Calculated properties

InAs, at p = 1.5 GPa by SCAN → volume 27.5 Å³ per atom; vs experimental value: InAs (F-43m) at ambient pressure: volume 27.79 Å³/atom (diffraction)
O-form P2O5 by DFT (r2SCAN) → volume 12.7 Å³ per atom; vs experimental value: volume 12.45 Å³/atom (diffraction)
rock-salt CaS [Fm-3m] by DFT (PBE) → volume 23.5 Å³ per atom; vs experimental value: volume 23.03 Å³/atom (diffraction)
tetragonal Th2Pt2Te [I4/mmm] by DFT (PBE) → volume 26.3 Å³ per atom
zinc-blende InP [F-43m], -2% biaxial strain in the (110) plane by GFN1-xTB (tight binding) → volume 26.1 Å³ per atom; vs experimental value: unstrained InP (F-43m): volume 25.03 Å³/atom (diffraction)
tetragonal CaNi2P2 [I4/mmm] by DFT (r2SCAN) → volume 14.1 Å³ per atom
monoclinic Lu3YTeSe5 [Cm] by optB86b-vdW → volume 25.4 Å³ per atom
monoclinic Sr2(O2)F2 [C2/m] by DFT (r2SCAN) → volume 15.0 Å³ per atom
NaCl-type SnAs by DFT (PBEsol) → volume 23.3 Å³ per atom
hexagonal AgAl [P63/mmc] by DFT (r2SCAN) → volume 16.5 Å³ per atom; vs experimental value: AgAl (R-3m): volume 17.18 Å³/atom (diffraction)
orthorhombic ScPt2Al [Pmma] by DFT (r2SCAN) → volume 15.9 Å³ per atom
orthorhombic NiPdPt2O6 [Pbam] by r²SCAN+U → volume 11.1 Å³ per atom
MgO by PBE+D3(BJ) → volume 9.4 Å³ per atom; vs experimental value: volume 9.31 Å³/atom (296 K, diffraction)
alpha-GeTe, -3% (0001) biaxial strain by DFT (r2SCAN) → volume 27.4 Å³ per atom; vs experimental value: unstrained GeTe (Fm-3m): volume 27.27 Å³/atom (diffraction)
YScAlN3 [C2/c] by PET-MAD-S 1.6 (machine-learned potential) → volume 11.6 Å³ per atom
tetragonal NiRhAl2 [P4/mmm] by DFT (PBEsol) → volume 12.6 Å³ per atom
HfZrSi2O8 [I-4m2] by DFT (PBEsol) → volume 10.8 Å³ per atom
LaAuAl3 [I4mm] by DFT (r2SCAN) → volume 20.8 Å³ per atom
tetragonal TiCd [P4/nmm], +1% (001) biaxial strain by DFT (r2SCAN) → volume 18.9 Å³ per atom; vs experimental value: unstrained TiCd (P4/nmm): volume 18.88 Å³/atom (diffraction)
Ta4Os2B3 [Cmcm] by DFT (PBE) → volume 12.8 Å³ per atom
orthorhombic ScNi2Si2 [Fmmm] by DFT (PBEsol) → volume 13.6 Å³ per atom
YPt2Ga2 [I4/mmm] by PET-OMat-S (machine-learned potential) → volume 18.4 Å³ per atom
rhombohedral AlBNAs [R3m] by PET-OMAD-S+D3(BJ) (machine-learned potential) → volume 12.1 Å³ per atom
tetragonal Mg3S2Se [I-4m2] by DFT (PBEsol) → volume 23.7 Å³ per atom
rhombohedral Li3BO3 [R3c] by DFT (r2SCAN) → volume 8.4 Å³ per atom; vs experimental value: Li3BO3 (P21/c): volume 8.74 Å³/atom (diffraction)
orthorhombic InI [Cmcm] by DFT (PBEsol) → volume 34.7 Å³ per atom; vs experimental value: volume 37.35 Å³/atom (diffraction)
monoclinic YFe2O4 [P2/c] by DFT (r2SCAN) → volume 13.0 Å³ per atom
cubic ordered Mg0.25Zn0.75O [P-43m] by DFT (PBEsol) → volume 11.8 Å³ per atom
cubic YThPb6 [Fm-3m] by DFT (r2SCAN) → volume 29.1 Å³ per atom
Mg2Si [Fm-3m], -0.8% uniaxial strain along [111] by DFT (PBEsol) → volume 21.0 Å³ per atom; vs experimental value: unstrained Mg2Si (Fm-3m): volume 21.34 Å³/atom (diffraction)
tetragonal TiAlN2 [P4/nmm] by CHGNet 0.3.0 (machine-learned potential) → volume 9.1 Å³ per atom
GaAl2As3 [P3m1] by DFT (r2SCAN) → volume 22.9 Å³ per atom